PtSnSb2 in P-1 was studied in r2SCAN+rVV10, where its V/N equals 25.8 Å³/atom.

cesium silver hydride (CsAgH3) in I4/mmm was studied in PET-OMat-S (machine-learned potential), where its V/N equals 19.5 Å³/atom.

Within rev-vdW-DF2, ordered Hf0.5Ti0.5Te0.5SSe0.5 in P1 is found to have a V/N of 23.7 Å³/atom.

Within PBEsol, the Mg-Pd-Bi compound Mg3Pd4Bi in R-3m is found to have a V/N of 16.8 Å³/atom.

Al4NP2As in Cm was studied in HSE06, where its V/N equals 17.9 Å³/atom.

In experiments on CH2N4O (P41212), the volume is 10.51 Å³/atom (296 K, diffraction). Within r2SCAN+rVV10, CH2N4O in P4_12_12 is found to have a V/N of 9.9 Å³/atom.

Experimentally, LuTe (Fm-3m) has a volume of 26.48 Å³/atom (diffraction). Within r2SCAN+SOC, LuTe in P4/nmm is found to have a V/N of 27.3 Å³/atom.

Within PBEsol, the Fr-Mn-Bi compound FrMnBi in P4/nmm is found to have a V/N of 35.0 Å³/atom.

Within r2SCAN, MoCuAl2 in P4/mmm is found to have a V/N of 14.0 Å³/atom.

Within PBEsol, lead tin sulfide (PbSnS2) in P4/mmm is found to have a V/N of 24.7 Å³/atom.

Within r2SCAN, BaMoAsO6 in P312 is found to have a V/N of 14.5 Å³/atom.

the Ba-Au-Ga-Al compound BaAu3GaAl in Cmcm was studied in r2SCAN, where its V/N equals 24.7 Å³/atom.